Mg5S4Te [I-4m2] | r2SCAN meta-GGA | lattice parameter a: 4.140 Å | unit-cell parameter c: 28.72 Å | density ρ: 2.546 g/cm^3 | mean nearest-neighbour (NN) spacing: 2.497 Å | shortest bond length from S to its first coordination sphere: 2.467 Å | d_max from S to its first coordination shell: 2.480 Å
K8Na3Tl13 [R-3m] | r2SCAN meta-GGA | lattice parameter a: 11.13 Å | unit-cell parameter c: 23.38 Å [experiment: a = 11.089, c = 23.154 Å (X-ray diffraction)]
Sn5SSe4 [C2/m] | DFT (PBEsol) | lattice parameter a: 13.85 Å | lattice parameter b: 4.180 Å | unit-cell parameter c: 10.22 Å | density ρ: 6.067 g/cm^3 | mean nearest-neighbour (NN) spacing: 2.928 Å | angle β between the conventional lattice vectors a and c: 119.4 degrees
CdCl2 [R-3m] | r2SCAN meta-GGA | lattice parameter a: 3.860 Å | unit-cell parameter c: 18.235 Å [experiment: a = 3.846, c = 17.479 Å]